Simulation summary

r2SCAN predicts that palladium difluoride (P21/c) (non-spin-polarized) has an E_f of -1.35 eV/atom. When PdF2 (P42/mnm) is measured, the formation enthalpy is -1.71 eV per atom (at 298 K, by solution calorimetry).
r2SCAN+SOC gives TaAgInSn (Pmmm) an E_f of 0.28 eV/atom.
r2SCAN predicts that PtCrO4 (Cmmm) has an E_f of -1.40 eV/atom.
r2SCAN+rVV10 gives calcium ferrite-type strontium indium oxide an E_f of -2.31 eV/atom.